First-principles data

| Compound | Space group | Case | Method | Remark | Result | experimental value |
|---|---|---|---|---|---|---|
| amorphous HfO2-Lu2O3 (molar ratio 90.7:9.3) | - | - | r²SCAN+rVV10 | a learned potential made the glass | amorphous limit of thermal conductivity (Cahill–Pohl) at room temperature 0.88 W m⁻¹ K⁻¹; high-temperature limit of the Cahill-Pohl minimum thermal conductivity 0.97 W m⁻¹ K⁻¹; P-wave velocity VP 4.66 km s⁻¹; shear wave velocity 2.42 km s⁻¹ | - |
| Hf24Ta24N24Cl | Fmm2, No. 42 | no spin | DFT (r2SCAN) | - | ΔEf -1.17 eV atom⁻¹ | - |
| ordered BaMg0.5Zn1.5Sn2 | P-4m2, No. 115 | - | DFT (r2SCAN) | - | volume-normalized absorption cross section of a small nanosphere in water (400–700 nm) 11 μm²/μm³; volume-normalized absorption cross section of a small nanosphere in water (700–1350 nm) 6.7 μm²/μm³ | - |
| β-PbO2 | - | - | PET-OMAD-S (machine-learned potential) | - | mean atomic volume 14.3 A^3/atom | volume = 13.88 Å³/atom (diffraction) |
| La4Bi3Se | P2/c, No. 13 | - | r²SCAN+rVV10 | 100% if the elements aren't told apart | fraction of the Wulff shape covered by the predominant {hkl} family 66 % | - |
| PtIn6Ge2O9 | Fm-3m | interstitial H | r²SCAN with HSE06 band edges | - | ε(-/+) − Ev 2.22 eV; Ec − ε(-/+) 0.33 eV | - |
| Ba2SrCaSb2O | Immm | - | r²SCAN+rVV10 shifted to the HSE06 gap | - | theoretical excess of the optical onset over the energy gap 0.06 eV; direct absorption edge (α = 10 μm⁻¹) 2.44 eV; absorption coefficient at 589 nm from direct transitions 7.2 per μm; limiting efficiency of a 0.5-micrometre-thick solar cell based on the direct absorption spectrum 27.3 % | - |
| Ba2Cu2In | C2/c, No. 15 | - | DFT (r2SCAN) | - | ρλ product along the least favorable axis 31.5 ×10⁻¹⁶ Ω m² | - |